Simulation summary

[r²SCAN] Ti-Fe-In compound Ti6Fe5In2 (I4/mmm): volume per atom = 15.2 Å^3/atom
[rVV10] C4MnNSe5 (C2/c): volume per atom = 24.4 Å^3/atom
[GGA-PBEsol] Ti4Ga2GeC (P-3m1): volume per atom = 14.7 Å^3/atom
[r²SCAN] NaO6Se2Tl3 (P-3m1): volume per atom = 18.8 Å^3/atom
[r2SCAN+rVV10] magnesium nickel arsenide (MgNi5As4) (P2_1/m): volume per atom = 14.1 Å^3/atom
[rev-vdW-DF2] C2I6SiY6 (C2/m): volume per atom = 28.4 Å^3/atom
[r²SCAN] B2 PdBe (Pm-3m): volume per atom = 11.1 Å^3/atom [lab value: volume = 11.13 Å³/atom (diffraction)]
[GGA-PBEsol] F3In2Sb3Sc2 (C2) (remark: doubtful: it relaxed to a cell whose proportions differ from the given one's by over 8%): volume per atom = 24.8 Å^3/atom
[MACE-MPA-0 (machine-learned potential)] silver arsenide (Ag3As11) (Cm), under biaxial strain of -1% in the (001) plane: volume per atom = 25.4 Å^3/atom
[r²SCAN] copper aluminum manganese selenide (CuAl4MnSe8) (R3m): volume per atom = 21.0 Å^3/atom
[PET-OMat-S (machine-learned potential)] famatinite As4Ga3In: volume per atom = 25.2 Å^3/atom
[GGA-PBEsol] Ti3MoAl4 (C2): volume per atom = 15.6 Å^3/atom
[r²SCAN] AgAu8Zn2 (C2/m): volume per atom = 16.9 Å^3/atom
[SOGGA] Ti-Cu-Zn compound TiCuZn (P4mm): volume per atom = 13.6 Å^3/atom
[r2SCANh] Y12Bi3PaO28 (C2/m): volume per atom = 13.8 Å^3/atom
[rSCAN] strontium iron aluminum selenide (SrFeAlSe4) (P4/nbm): volume per atom = 27.1 Å^3/atom
[r²SCAN] HgZn3O4 (Pmn21): volume per atom = 13.1 Å^3/atom
[rigid-ion Morse (force field)] Ba3ScAlO6 (Cmcm): volume per atom = 15.7 Å^3/atom
[HSE06+D3(BJ)] zirconium titanium sulfide (ZrTiS4) (P2/m): volume per atom = 19.6 Å^3/atom
[r2SCANh] LaPdBi (F-43m): volume per atom = 27.5 Å^3/atom
[GGA-PBEsol] silver zinc gallium oxide (AgZn2GaO4) (I-42m), at p = 16 GPa: volume per atom = 10.9 Å^3/atom
[r2SCAN+rVV10] lead bismuth selenide (Pb3Bi2Se6) (R-3m): volume per atom = 28.9 Å^3/atom
[r2SCAN+U+rVV10] ClFeO7Te3 (P2_1/c): volume per atom = 16.6 Å^3/atom
[r2SCAN+rVV10] Hg2SSe3Zn2 (C2): volume per atom = 24.6 Å^3/atom